compound & symmetry & case & method & remark & result & experimental value \\
\hline
CuSeO4 & C2/c & - & DFT (r2SCAN) & without LO-TO splitting & highest Γ-point phonon frequency 887 cm^-1 & - \\
Ba4AgZn3 & Pmm2 & - & DFT (r2SCAN) & - & wavelength of the dip in reflectivity 390 nm; reflectivity at the bottom of the spectral dip 40 % & - \\
Sc2Mg3 intermetallic & R-3m & - & DFT (r2SCAN) & - & magnetic moment per atom 0.2 μB per atom & - \\
BaCa(BO3)F & Cm & - & DFT (r2SCAN) & - & static dielectric constant κ 13 & - \\
C4H18Cl6Hg3N2O2S2 & P-1 & - & r²SCAN+rVV10 & - & cell volume per atom 12 A^3/atom & volume 12.81 Å³/atom (193 K, diffraction) \\
Bi2O6Se & Ccce & (111) face, O termination above 2 Bi & DFT (r2SCAN) & - & surface relaxation Δz of the outer O atoms (relative to the slab center, outward positive) 0.43 angstrom & - \\
scandium bismuth sulfide Sc4Bi3S & Cmmm & - & DFT (LDA) & - & DOS near E_F (about ±0.2 eV) 0.443 states/eV per atom & - \\
AsSeTe & C2/m & p-type carriers & HSE06 + spin-orbit coupling & - & thermopower at 300 K for a doping level of 1e+18 cm⁻³ 275 μV/K; thermopower at 300 K for a doping level of 1e+19 cm⁻³ 126 μV/K; thermopower at 300 K for a doping level of 1e+20 cm⁻³ 114 μV/K; thermopower at 300 K for a doping level of 1e+21 cm⁻³ 25 μV/K & - \\
(NO)(AsF6) (nitrosyl hexafluoroarsenate) & I213 & - & r²SCAN+rVV10 & - & shear modulus 12 GPa; E-modulus 31 GPa & - \\
NdSbTe4 & P4/nmm & - & DFT (r2SCAN) & - & current spin polarization P (majority minus minority) 0.00 %; lowest intraband plasma frequency over all polarization directions 0.57 eV; largest principal plasma frequency 8.13 eV; ρλ product 15.7 10⁻¹⁶ Ω m²; resistivity times electron mean free path along the axis where the product is smallest 10.5 10⁻¹⁶ Ω m²; rms Fermi velocity 13.72 10⁵ m/s & - \\
K2NaInAs2 & Ibam & - & HSE06 + spin-orbit coupling & - & equilibrium electron-hole pair density of the undoped crystal at 900 K 9.7e+15 cm⁻³ & - \\
lanthanum scandium selenide La3ScSe4 & Cmmm & - & r²SCAN+rVV10 & - & second-order elastic constant C11 122 GPa; second-order elastic constant C12 23.7 GPa; second-order elastic constant C13 89.3 GPa; second-order elastic constant C22 190 GPa; second-order elastic constant C23 20.3 GPa; second-order elastic constant C33 121 GPa & - \\
titanium molybdenum nitride Ti3MoN4 & Pm-3m & - & DFT (r2SCAN) & - & formation energy per atom -1.5 eV per atom & - \\
ZrIr3/c-BN(001) Schottky contact & - & - & DFT (r2SCAN) & - & interface energy 3.61 J/m^2 & - \\
barium ruthenium hydride Ba2RuH6 & Fm-3m & - & DFT (r2SCAN) & - & Ba RMS displacement per axis at 0 K 0.039 angstrom; Ru RMS displacement per axis at 0 K 0.038 angstrom; H RMS displacement per axis at 0 K 0.142 angstrom & - \\
MnP-type tungsten monophosphide & Pnma & ε_[100] = -1%, uniaxial & HSEsol & - & calculated energy band gap 0.0 eV & unstrained WP (Pnma): band gap 0 eV (a metal, no gap) \\